Simulation summary

Al8CoY2 (space group P4/mmm)
functional: r2SCAN
mean atomic volume: 17.8 Å3/atom

Nb11TaSi11B (space group Amm2)
functional: r2SCAN
mean atomic volume: 15.0 Å3/atom

LaPd5Al2 (space group Immm)
functional: r2SCAN
mean atomic volume: 17.6 Å3/atom

Au2PtBa3As3 (space group R32)
functional: OFR2
mean atomic volume: 26.3 Å3/atom

SrMn2P4O14 (space group P-1)
functional: r2SCAN+U
mean atomic volume: 12.3 Å3/atom

Nb8LiO10 (space group I41/amd)
functional: r2SCAN
mean atomic volume: 12.4 Å3/atom

C4H8Cl2GeO2 (space group C2/c)
functional: r2SCAN+rVV10
mean atomic volume: 11.0 Å3/atom
measured: volume 11.36 Å³/atom (173 K, diffraction)

Ga3AsN2 (space group Cmc21)
functional: r2SCAN
mean atomic volume: 14.4 Å3/atom

Mn3Cr2Si3O12 (space group Ia-3d)
functional: r2SCAN+U
mean atomic volume: 10.2 Å3/atom
measured: volume 10.22 Å³/atom (diffraction)

C12H18MnO14S2 (space group P-1)
functional: r2SCAN+U+rVV10
mean atomic volume: 9.6 Å3/atom

ordered MgSe0.2Te0.8 (space group I-4m2), -1% isotropic strain within the (001) plane
functional: r2SCAN
mean atomic volume: 31.9 Å3/atom

PtPd2CuO6 (space group Cmmm)
functional: r2SCAN+U
mean atomic volume: 11.0 Å3/atom

ScGeNbO6 (space group P42nm)
functional: r2SCAN
mean atomic volume: 11.0 Å3/atom

Al5NaON5H (space group C2/m)
functional: r2SCAN
mean atomic volume: 10.5 Å3/atom

D022 trinickel aluminide
functional: OFR2
mean atomic volume: 10.9 Å3/atom

SnTiScN (space group P-3m1)
functional: r2SCAN+SOC
mean atomic volume: 15.7 Å3/atom

Ti4C2Se (space group Cmcm)
functional: r2SCAN
mean atomic volume: 12.9 Å3/atom

SnPb4Te5 (space group R-3m), -2% isotropic strain within the (0001) plane
functional: r2SCAN+rVV10
mean atomic volume: 33.0 Å3/atom

Sn2LiP3O10 (space group P21/c)
functional: HSE06
mean atomic volume: 16.1 Å3/atom

Mo3S5Te (space group Cm)
functional: rVV10
mean atomic volume: 19.9 Å3/atom

MoTi15AgY15O56 (space group R-3m)
functional: r2SCAN
mean atomic volume: 11.8 Å3/atom

NbHfSb (space group Pmmn)
functional: r2SCAN
mean atomic volume: 20.6 Å3/atom

AuSO4 (gold(II) sulfate) (space group Pbca)
functional: r2SCAN+rVV10
mean atomic volume: 14.4 Å3/atom
measured: volume 14.71 Å³/atom (diffraction)

AlCo2Y5 (space group I4/mcm)
functional: r2SCAN
mean atomic volume: 24.6 Å3/atom

AgAcPb2S4 (space group Cmcm)
functional: r2SCAN+rVV10
mean atomic volume: 25.6 Å3/atom

HfTa3Mn4 (space group P4/mmm)
functional: r2SCAN
mean atomic volume: 14.4 Å3/atom

In3BAsSb3 (space group R3m)
functional: PBEsol
mean atomic volume: 28.7 Å3/atom

Sn4TlZn3Ba2 (space group P-4m2)
functional: r2SCAN+SOC
mean atomic volume: 27.2 Å3/atom

In2CuNi2 (space group P3m1)
functional: PBEsol
mean atomic volume: 15.6 Å3/atom

VNbF6 (space group I4/mmm), uniaxial strain ε = -0.5% along [110]
functional: r2SCAN
mean atomic volume: 16.2 Å3/atom

Co3Rh (space group P63/mmc)
functional: r2SCAN
mean atomic volume: 11.6 Å3/atom

Rh3NiTa2 (space group C2)
functional: r2SCAN
mean atomic volume: 14.7 Å3/atom